scheelite HfGeO$_{4}$ was studied in DFT-r2SCAN, where its bulk over shear modulus equals 2.29, its longitudinal sound speed equals 6.68 km/s, its transverse sound speed equals 3.51 km/s, its mean sound speed equals 3.93 km/s, its Debye temperature equals 537 K and its minimum lattice thermal conductivity equals 1.6 W/(m K). Within DFT-r2SCAN, LiCuVO4 (space group Imma) is found to have a bulk over shear modulus of 1.98, a longitudinal sound speed of 6.31 km/s, a transverse sound speed of 3.47 km/s, a mean sound speed of 3.86 km/s, a Debye temperature of 532 K and a minimum lattice thermal conductivity of 1.6 W/(m K). Within r2SCAN+rVV10, Ga2Se2S (space group Imm2) is found to have a bulk over shear modulus of 1.56, a longitudinal sound speed of 3.90 km/s, a transverse sound speed of 2.29 km/s, a mean sound speed of 2.54 km/s, a Debye temperature of 264 K and a minimum lattice thermal conductivity of 0.57 W/(m K). Ba$_{2}$Zn$_{5}$Ga$_{3}$ (space group P-4m2, #115) was studied in DFT-r2SCAN (remark: metallic, and in good metals electrons carry most of the heat), where its bulk over shear modulus equals 2.04, its longitudinal sound speed equals 3.71 km/s, its transverse sound speed equals 2.02 km/s, its mean sound speed equals 2.25 km/s, its Debye temperature equals 240 K and its minimum lattice thermal conductivity equals 0.55 W/(m K). LaY2ScP4 (space group P2/m) was studied in DFT-r2SCAN (remark: metallic, and in good metals electrons carry most of the heat), where its bulk over shear modulus equals 1.49, its longitudinal sound speed equals 6.16 km/s, its transverse sound speed equals 3.66 km/s, its mean sound speed equals 4.05 km/s, its Debye temperature equals 423 K and its minimum lattice thermal conductivity equals 0.92 W/(m K). Ag$_{2}$PdPt$_{3}$S$_{8}$ (space group P2/m, #10) was studied in DFT-r2SCAN, where its bulk over shear modulus equals 3.06, its longitudinal sound speed equals 4.22 km/s, its transverse sound speed equals 2.01 km/s, its mean sound speed equals 2.27 km/s, its Debye temperature equals 251 K and its minimum lattice thermal conductivity equals 0.64 W/(m K). Within DFT-r2SCAN, Ba$_{2}$SrBN$_{3}$ (space group P4/mmm, #123) is found to have a bulk over shear modulus of 4.20, a longitudinal sound speed of 4.16 km/s, a transverse sound speed of 1.77 km/s, a mean sound speed of 2.00 km/s, a Debye temperature of 220 K and a minimum lattice thermal conductivity of 0.58 W/(m K). Be2SiO4 (space group R-3) was studied in DFT-r2SCAN, where its bulk over shear modulus equals 1.83, its longitudinal sound speed equals 10.5 km/s, its transverse sound speed equals 5.92 km/s, its mean sound speed equals 6.58 km/s, its Debye temperature equals 950 K and its minimum lattice thermal conductivity equals 2.9 W/(m K). Measurements on it find a longitudinal speed of sound of 10.79 km/s (isotropic average of measured elastic constants), a transverse speed of sound of 5.74 km/s (isotropic average of measured elastic constants), a mean speed of sound of 6.473 km/s (measured elastic constants) and a Debye temperature of 933 K (single crystal, from elastic constants, mean sound speed from measured single-crystal elastic constants). Within r2SCAN+rVV10, La$_{2}$Sn$_{3}$Bi$_{3}$ (space group Pmmm, #47) (remark: metallic, and in good metals electrons carry most of the heat) is found to have a bulk over shear modulus of 3.44, a longitudinal sound speed of 3.01 km/s, a transverse sound speed of 1.38 km/s, a mean sound speed of 1.55 km/s, a Debye temperature of 150 K and a minimum lattice thermal conductivity of 0.34 W/(m K). ScZr$_{12}$In$_{3}$ (space group P4/mmm, #123) was studied in DFT-r2SCAN (remark: metallic, and in good metals electrons carry most of the heat), where its bulk over shear modulus equals 1.95, its longitudinal sound speed equals 4.83 km/s, its transverse sound speed equals 2.66 km/s, its mean sound speed equals 2.97 km/s, its Debye temperature equals 312 K and its minimum lattice thermal conductivity equals 0.71 W/(m K). Cu$_{2}$SbTe$_{2}$ (space group P6$_{3}$/mmc, #194) was studied in r2SCAN+rVV10 (remark: metallic, and in good metals electrons carry most of the heat), where its bulk over shear modulus equals 2.68, its longitudinal sound speed equals 3.08 km/s, its transverse sound speed equals 1.54 km/s, its mean sound speed equals 1.72 km/s, its Debye temperature equals 182 K and its minimum lattice thermal conductivity equals 0.43 W/(m K). La$_{2}$YSe$_{3}$ (space group P-3m1, #164) was studied in r2SCAN+rVV10 (remark: metallic, and in good metals electrons carry most of the heat), where its bulk over shear modulus equals 2.26, its longitudinal sound speed equals 4.47 km/s, its transverse sound speed equals 2.36 km/s, its mean sound speed equals 2.63 km/s, its Debye temperature equals 263 K and its minimum lattice thermal conductivity equals 0.57 W/(m K). Within DFT-r2SCAN, YAg$_{4}$Au (space group F-43m, #216) (remark: metallic, and in good metals electrons carry most of the heat) is found to have a bulk over shear modulus of 3.62, a longitudinal sound speed of 3.67 km/s, a transverse sound speed of 1.65 km/s, a mean sound speed of 1.86 km/s, a Debye temperature of 207 K and a minimum lattice thermal conductivity of 0.54 W/(m K). Ti$_{4}$Co$_{5}$In (space group P4/mmm, #123) was studied in DFT-r2SCAN (remark: metallic, and in good metals electrons carry most of the heat), where its bulk over shear modulus equals 1.70, its longitudinal sound speed equals 6.12 km/s, its transverse sound speed equals 3.51 km/s, its mean sound speed equals 3.90 km/s, its Debye temperature equals 485 K and its minimum lattice thermal conductivity equals 1.3 W/(m K). PrIr2B2 (space group No. 70) was studied in DFT-r2SCAN (remark: metallic, and in good metals electrons carry most of the heat), where its bulk over shear modulus equals 3.42, its longitudinal sound speed equals 4.84 km/s, its transverse sound speed equals 2.22 km/s, its mean sound speed equals 2.50 km/s, its Debye temperature equals 301 K and its minimum lattice thermal conductivity equals 0.84 W/(m K). Within DFT-r2SCAN, Ni$_{7}$Si$_{8}$ (space group P2/m, #10) (remark: metallic, and in good metals electrons carry most of the heat) is found to have a bulk over shear modulus of 2.11, a longitudinal sound speed of 7.17 km/s, a transverse sound speed of 3.87 km/s, a mean sound speed of 4.32 km/s, a Debye temperature of 558 K and a minimum lattice thermal conductivity of 1.6 W/(m K).